Computed values

Ag2PdBr6 (P-31c)
functional: HSE06 hybrid DFT
computed bandgap: 0.78 eV

Ge2SeS (R3m)
functional: r²SCAN+rVV10
D_calc: 4.90 g/cm³
energy relative to competing phases: 81 meV per atom
crystal binding energy relative to isolated atoms: 3.66 eV/atom

NaLa2TaO6 (R3)
functional: r²SCAN+rVV10
formation energy from the elements: -3.36 eV/atom

rutile osmium dioxide
functional: DFT (PBE)
remark: without LO-TO splitting
highest Γ-point phonon frequency: 690 cm-1
expt.: highest zone-centre phonon 726 cm⁻¹ (single crystal, polarized Raman)

Hg3Zn3TeSe5 (P31m)
functional: DFT (PBEsol)
ΔH_mix relative to HgZnSe2 (P3m1) and HgZnTe2 (P3m1): -1.817 meV per atom

fluorite-type PtGa2 (Fm-3m)
functional: DFT (PBE)
net spin moment: 0.00 Bohr magnetons per atom

BN (F-43m), at 8 GPa
functional: DFT (PBE)
cell volume per atom: 5.8 Å^3/atom
expt.: BN (F-43m) at ambient pressure: volume 5.91 Å³/atom (diffraction)

VSe4 (C2/c)
functional: r²SCAN+rVV10
cell volume per atom: 25.6 Å^3/atom

half-Heusler NbCoSb
functional: r2SCAN meta-GGA
maximum local moment m_max: 0.62 μB
saturation magnetisation μ_0M_s: 0.22 T
unsigned degree of spin polarisation at EF: 92 %
E(lowest non-FM order) − E(FM): 21 meV per magnetic atom

MnVO4 (I4_1md)
functional: r2SCAN meta-GGA
D_calc: 4.94 g/cm³
energy relative to competing phases: 13 meV per atom
crystal binding energy relative to isolated atoms: 5.54 eV/atom
DOS at the Fermi level: 0.02 per eV per atom

GdNi2In7 (I4/mmm)
functional: PBE+U
net spin moment: 0.00 Bohr magnetons per atom

LiSr4AsSe3 (P3m1)
functional: HSE06 hybrid DFT
computed minimum direct energy gap: 2.47 eV

CaCd(SeCN)4 (C2)
functional: r2SCAN meta-GGA
cell volume per atom: 21.2 Å^3/atom

U3Rh4Ge4 (Immm)
functional: r2SCAN meta-GGA
D_calc: 11.32 g/cm³
energy relative to competing phases: 11 meV per atom
crystal binding energy relative to isolated atoms: 5.59 eV/atom

VMn2Sb3 (P6_3/mcm)
functional: r2SCAN meta-GGA
bulk modulus B: 65 GPa

zinc blende Ge0.5Si0.5 (F-43m)
functional: r²SCAN+rVV10
net spin moment: 0.00 Bohr magnetons per atom

K2SrC2O6 (R-3m)
functional: DFT (PBEsol)
remark: without LO-TO splitting
highest Γ-point phonon frequency: 1415 cm-1

half-Heusler magnesium silver antimonide, P = 1.5 GPa
functional: DFT (PBEsol)
cell volume per atom: 22.1 Å^3/atom
expt.: MgAgSb (I-4c2) at ambient pressure: volume 22.27 Å³/atom (diffraction)

Sb12B2O21 (P1)
functional: r2SCAN meta-GGA
formation energy from the elements: -1.54 eV/atom

2H-niobium disulfide, two-dimensional crystal, 1-layer slab
functional: PBE+D3(BJ)
cleavage energy Ecl: 0.52 J/m2

Li2PtF6 (P42/mnm)
functional: HSE06 hybrid DFT
computed bandgap: 4.80 eV

C2ON2 (Cmc2_1)
functional: the Bethe-Salpeter equation (on r²SCAN's bands)
S1 exciton binding energy (BSE): 1.416 eV
energy offset ΔE of the lowest optically bright exciton from the lowest singlet state: 157 meV
total oscillator strength f_tot of the first bright exciton: 0.18 per nm³
lowest bright exciton oscillator strength for optimally polarised light: 0.5 per nm³
exciton singlet–triplet splitting: 1290.0 meV

BaBi2F8 (C2/m)
functional: HSE06 hybrid DFT
net spin moment: 0.00 Bohr magnetons per atom

AgMnF3 (R-3)
functional: r²SCAN+U
computed minimum direct energy gap: 1.34 eV

hcp Sc (P63/mmc)
functional: r2SCAN meta-GGA
density of states within about 0.2 eV of the Fermi energy: 1.930 states/eV per atom
Fermi-surface average of vF: 2.374 10⁵ m/s
direction-averaged Drude plasma frequency: 3.790 eV
basal-plane Drude plasma energy ħω_p: 3.076 eV
intraband plasma frequency ωp (E ∥ c): 4.916 eV
mean ρ0 × λ over crystal directions: 9.090 10⁻¹⁶ Ω m²

L11 PtCu
functional: PET-MAD-S 1.6 (machine-learned potential)
cell volume per atom: 13.6 Å^3/atom

WMoC (P3m1)
functional: DFT (PBEsol)
minimum optical phonon frequency ω_min at the Γ point (imaginary modes negative): 171.8 cm-1
phonon-limited in-plane resistivity ρab at 300 K: 14.72 μΩ-cm
ρc (phonon-limited, 300 K): 8.659 μΩ-cm
λ: 0.490
electronic mean free path ℓ at 300 K: 6.676 nm

K2NaCuCl6 (P2_1/c)
functional: r²SCAN+rVV10
maximum local moment m_max: 0.84 μB
saturation magnetisation μ_0M_s: 0.00 T
E(lowest non-FM order) − E(FM): -5.9 meV per magnetic atom

PtSiSe2TeS (Cm), sheet, 2 layers
functional: PBE+D3(BJ)
cleavage energy Ecl: 0.52 J/m2

NiB2 (Pmmn)
functional: DFT (PBE)
formation energy from the elements: 0.02 eV/atom

Pd2Pt4Ge3 (Amm2), (010) surface, 5.8 Å film
functional: DFT (PBE)
γ_surf: 1.31 J/m2

SrAl2TiO6 (P4/mmm)
functional: rigid-ion Morse (force field)
minimum optical phonon frequency ω_min at the Γ point (imaginary modes negative): -244.4 cm-1